Simulation summary

Crystal & Theory & Calculated bandgap energy [eV] & expt. \\
\hline
hexagonal niobium diboride & LDA (VWN)+SOC & 0.00 & band gap 0 eV (a metal, no gap) \\